DFT results

At the PBEsol, quasi-harmonic to first order, at constant pressure level, PdP$_{4}$ in P2$_{1}$/c, No. 14 shows a C$_{p}$ at 300 K (PBEsol) of 111.0 J/(mol K).
According to PET-OMAD-S (machine-learned potential), Ir has an α$_{V}$/3 (300 K) of 6.887 ×10⁻⁶ K⁻¹, an average Grüneisen parameter at 300 K of 2.819, a constant-pressure heat capacity (Cp) at 300 K of 24.31 J/(mol K) and an absolute entropy at 298.15 K of 34.27 J/(mol K). In the lab, it shows a linear thermal expansion coefficient of 6.8 10⁻⁶/K (293 K), a Grüneisen parameter of 1.97, a heat capacity of 25.1 J/(mol K) (273 to 373 K, mean over range) and a standard entropy of 35.5 J/(mol K) (298.15 K, evaluated compilation).
According to PBEsol, harmonic, CrP$_{2}$ in Cmc2$_{1}$, No. 36 has a top-to-bottom frequency ratio of the lowest-lying gap in the PBEsol phonon spectrum (1 when there is no gap) of 1.07, a PBEsol zero-point energy of 61.3 meV atom⁻¹ and a phonon entropy at 298 K calculated with the PBEsol functional of 52.2 J/(mol K).
According to PBEsol, quasi-harmonic to first order, at constant pressure, with the electrons' part, if any, fergusonite NbSmO$_{4}$ has a C$_{p}$ at 300 K (PBEsol) of 117.6 J/(mol K).
At the PET-OMAD-S (machine-learned potential) level, AlB2-type ZrB$_{2}$ (at 5 GPa) shows a lowest optical phonon frequency at Γ (imaginary shown as negative) of 454.9 1/cm, an α$_{V}$/3 (300 K) of 5.524 ×10⁻⁶ K⁻¹, an in-plane (⊥ c) coefficient of linear thermal expansion at 300 K of 3.827 ×10⁻⁶ K⁻¹, a c-axis coefficient of thermal expansion (CTE) at 300 K of 8.918 ×10⁻⁶ K⁻¹, an average Grüneisen parameter at 300 K of 1.413 and a constant-pressure heat capacity (Cp) at 300 K of 49.08 J/(mol K). Experimentally, ZrB2 (AlB2 type, P6/mmm) at ambient pressure has a heat capacity of 48.37 J/(mol K) (298 K). Experimentally, ZrB2 (P6/mmm) at ambient pressure has a linear thermal expansion coefficient of 6.66 10⁻⁶/K (in the basal plane, 300 to 1073 K, push-rod dilatometry). Experimentally, ZrB2 (hexagonal, P6/mmm) at ambient pressure has a linear thermal expansion coefficient of 6.9 10⁻⁶/K (293 to 1273 K) and a linear thermal expansion coefficient of 5.9 10⁻⁶/K (along c, 298 to 1273 K).
At the GGA-PBEsol level, WZ InP shows a lowest optical phonon frequency at Γ (imaginary shown as negative) of 52.03 1/cm, an α$_{V}$/3 (300 K) of 4.241 ×10⁻⁶ K⁻¹, an in-plane (⊥ c) coefficient of linear thermal expansion at 300 K of 4.147 ×10⁻⁶ K⁻¹, a c-axis coefficient of thermal expansion (CTE) at 300 K of 4.431 ×10⁻⁶ K⁻¹, an average Grüneisen parameter at 300 K of 0.571 and a constant-pressure heat capacity (Cp) at 300 K of 45.32 J/(mol K). In the lab, InP (F-43m) shows a linear thermal expansion coefficient of 4.56 10⁻⁶/K, a linear thermal expansion coefficient of 4.36 10⁻⁶/K and a Grüneisen parameter of 0.6 (high-temperature value, thermal expansion). In the lab, InP (cubic, F-43m) shows a heat capacity of 45.44 J/(mol K). In the lab, InP (zincblende, F-43m) shows a linear thermal expansion coefficient of 4.5 10⁻⁶/K (298 K).
According to GGA-PBEsol, Be5Pd in F-43m has a lowest optical phonon frequency at Γ (imaginary shown as negative) of 280.9 1/cm, an α$_{V}$/3 (300 K) of 10.63 ×10⁻⁶ K⁻¹, an average Grüneisen parameter at 300 K of 1.507, a constant-pressure heat capacity (Cp) at 300 K of 104.94 J/(mol K) and an absolute entropy at 298.15 K of 81.54 J/(mol K).
At the PET-OMAD-S (machine-learned potential) level, rocksalt ScSe in Fm-3m, No. 225 shows an α$_{V}$/3 (300 K) of 10.31 ×10⁻⁶ K⁻¹, an average Grüneisen parameter at 300 K of 1.491, a constant-pressure heat capacity (Cp) at 300 K of 47.56 J/(mol K) and an absolute entropy at 298.15 K of 64.04 J/(mol K).
According to PBEsol, quasi-harmonic to first order, at constant pressure, ordered Ba$_{0.5}$Ca$_{0.5}$Cl$_{2}$ in C2/c, No. 15 has a C$_{p}$ at 300 K (PBEsol) of 73.5 J/(mol K).
According to r2SCAN with the coupling to phonons, A15 SnNb$_{3}$ in Pm-3n, No. 223 has an electronic specific heat coefficient γ calculated with r2SCAN of 36.81 mJ/(mol K²). In the lab, SnNb3 (Pm-3n) shows a Sommerfeld coefficient of 54 mJ/(mol K²) (0 K, sintered powder, in 52 kG field).
At the PBEsol, harmonic, at constant volume level, AgNa$_{2}$Br$_{3}$ in P-3m1, No. 164 shows a constant-volume heat capacity at 298 K (PBEsol, harmonic approximation) of 146.4 J/(mol K).
According to r2SCAN, harmonic, at constant volume, Mg$_{2}$NaRbF$_{6}$ in R3, No. 146 (element: Na) has a r²SCAN-calculated harmonic lattice heat capacity C$_{v}$ at 298 K of 215 J/(mol K).
At the GGA-PBEsol level, MoP in P-6m2, No. 187 (at 6 GPa) shows an absolute entropy at 298.15 K of 39.52 J/(mol K).
According to r2SCAN+rVV10, harmonic, at constant volume, Cs2LiLuCl6 in Fm-3m has a r²SCAN-calculated harmonic lattice heat capacity C$_{v}$ at 298 K of 239 J/(mol K).
At the a learned potential, harmonic, on a structure that the potential relaxed and DFT didn't level, BiMn$_{2}$Sb in P-6m2, No. 187 shows an upper-to-lower edge frequency ratio of the lowest phonon band gap (machine-learning potential, 1 if no gap) of 1.24, a ZPE (MLIP) of 22.7 meV atom⁻¹ and a vibrational entropy at 298 K from a machine-learning potential of 167.2 J/(mol K).
At the PBEsol, quasi-harmonic to first order, at constant pressure, with the electrons' part, if any level, LaAgAu in Pnma shows a C$_{p}$ at 300 K (PBEsol) of 76.8 J/(mol K).
At the self-consistent phonons (a learned potential corrected by r2SCAN, on DFT's structure as the potential relaxed it when warm) level, delafossite InCuO$_{2}$ (temperature: 300) shows a vibrational free energy at 300 K from SCPH with an r2SCAN-corrected potential of 21.7 meV atom⁻¹, a SCPH vibrational entropy S$_{vib}$ at 300 K (r2SCAN-corrected potential) of 95.2 J/(mol K) and a temperature above which the structure is dynamically stable by SCPH with a machine-learning potential corrected to r2SCAN of 0.0 K.
According to PBEsol, harmonic, ScGe in Cmcm, No. 63 (element: Ge) has a top-to-bottom frequency ratio of the lowest-lying gap in the PBEsol phonon spectrum (1 when there is no gap) of 1, a PBEsol zero-point energy of 35.1 meV atom⁻¹, a phonon entropy at 298 K calculated with the PBEsol functional of 59.2 J/(mol K), an average Ge vibrational frequency (PBEsol) of 166 1/cm, an average force constant of the Ge atoms from DFT-PBEsol of 131 N/m and a 1D u$_{rms}$ (Ge, 0 K, PBEsol) of 0.040 Å.
At the PBEsol with the coupling to phonons level, PtTe in R-3m, No. 166 shows an electronic heat capacity coefficient γ$_{el}$ of 3.21 mJ/(mol K²). In the lab, it shows a Sommerfeld coefficient of 3 mJ/(mol K²) (from 0.63 to 2.3 K, from the heat capacity, on a single crystal).
According to PET-OMAD-S (machine-learned potential), SnKSb in P6$_{3}$mc, No. 186 has a lowest optical phonon frequency at Γ (imaginary shown as negative) of 32.42 1/cm, an α$_{V}$/3 (300 K) of 24.95 ×10⁻⁶ K⁻¹, an in-plane (⊥ c) coefficient of linear thermal expansion at 300 K of 11.21 ×10⁻⁶ K⁻¹, a c-axis coefficient of thermal expansion (CTE) at 300 K of 52.45 ×10⁻⁶ K⁻¹, an average Grüneisen parameter at 300 K of 1.445 and a constant-pressure heat capacity (Cp) at 300 K of 75.57 J/(mol K).
According to a learned potential, harmonic, on a structure that the potential relaxed and DFT didn't, LiH$_{3}$SO$_{5}$ in Cc, No. 9 has an upper-to-lower edge frequency ratio of the lowest phonon band gap (machine-learning potential, 1 if no gap) of 1.18, a ZPE (MLIP) of 161.1 meV atom⁻¹ and a vibrational entropy at 298 K from a machine-learning potential of 137 J/(mol K).
According to PET-OMAD-S (machine-learned potential), Rh$_{6}$TiTa in Fm-3m, No. 225 has an α$_{V}$/3 (300 K) of 8.369 ×10⁻⁶ K⁻¹, an average Grüneisen parameter at 300 K of 2.289, a constant-pressure heat capacity (Cp) at 300 K of 191.20 J/(mol K) and an absolute entropy at 298.15 K of 248.96 J/(mol K).
At the PET-OMAD, quasi-harmonic to first order, at constant pressure, on a structure that the potential relaxed and DFT didn't level, Al$_{3}$Nb$_{5}$B in P6$_{3}$/mcm, No. 193 shows a constant-pressure heat capacity at 300 K from a machine-learning potential of 197.1 J/(mol K).
At the GGA-PBEsol level, fluorite-type BaCl$_{2}$ shows an average Grüneisen parameter at 300 K of 1.732, a constant-pressure heat capacity (Cp) at 300 K of 74.94 J/(mol K) and an absolute entropy at 298.15 K of 122.01 J/(mol K). In the lab, BaCl2 (C23, Pnma) shows a heat capacity of 75.3 J/(mol K) (298 K). In the lab, BaCl2 (orthorhombic, Pnma) shows a standard entropy of 124 J/(mol K).
At the PBEsol, quasi-harmonic to first order, at constant pressure, with the electrons' part, if any level, CuZr$_{5}$Sb$_{3}$ in P6$_{3}$/mcm, No. 193 shows a C$_{p}$ at 300 K (PBEsol) of 220.5 J/(mol K).
At the PET-OMAD-S (machine-learned potential) level, c-BP shows an α$_{V}$/3 (300 K) of 2.782 ×10⁻⁶ K⁻¹, an average Grüneisen parameter at 300 K of 0.613, a constant-pressure heat capacity (Cp) at 300 K of 30.24 J/(mol K) and an absolute entropy at 298.15 K of 21.52 J/(mol K). Experimentally, it has a linear thermal expansion coefficient of 3 10⁻⁶/K (300 K), a heat capacity of 29.6 J/(mol K) (cubic) and a standard entropy of 6.4 cal/(mol K) (cubic, 298 K).
At the a learned potential, quasi-harmonic to first order, at constant pressure, on a structure that the potential relaxed and DFT didn't level, InPd$_{2}$Tb$_{2}$ in P4/mbm, No. 127 shows a constant-pressure heat capacity at 300 K from a machine-learning potential of 124.5 J/(mol K).
At the PET-OMAD-S (machine-learned potential) level, PbMg$_{4}$Ge in P4/mmm, No. 123 shows an α$_{V}$/3 (300 K) of 20.44 ×10⁻⁶ K⁻¹, an average Grüneisen parameter at 300 K of 1.613, a constant-pressure heat capacity (Cp) at 300 K of 145.26 J/(mol K) and an absolute entropy at 298.15 K of 206.22 J/(mol K).
At the GGA-PBEsol level, AlYScN$_{3}$ in P3m1, No. 156 shows a lowest optical phonon frequency at Γ (imaginary shown as negative) of 146.6 1/cm, an α$_{V}$/3 (300 K) of 8.995 ×10⁻⁶ K⁻¹, an in-plane (⊥ c) coefficient of linear thermal expansion at 300 K of 8.995 ×10⁻⁶ K⁻¹, a c-axis coefficient of thermal expansion (CTE) at 300 K of 8.995 ×10⁻⁶ K⁻¹, an average Grüneisen parameter at 300 K of 1.929 and a constant-pressure heat capacity (Cp) at 300 K of 117.06 J/(mol K).
According to r2SCAN, harmonic, at constant volume, Be$_{55}$Au in P-6, No. 174 (element: Au) has a r²SCAN-calculated harmonic lattice heat capacity C$_{v}$ at 298 K of 879 J/(mol K).
According to r2SCAN, harmonic, at constant volume, YTiB4 in P6/mmm, no. 191 has a r²SCAN-calculated harmonic lattice heat capacity C$_{v}$ at 298 K of 96.6 J/(mol K).
At the GGA-PBEsol level, Heusler GaRu$_{2}$Ta in Fm-3m, No. 225 shows a lowest optical phonon frequency at Γ (imaginary shown as negative) of 164.2 1/cm, an α$_{V}$/3 (300 K) of 6.443 ×10⁻⁶ K⁻¹, an average Grüneisen parameter at 300 K of 1.902, a constant-pressure heat capacity (Cp) at 300 K of 94.64 J/(mol K) and an absolute entropy at 298.15 K of 121.36 J/(mol K).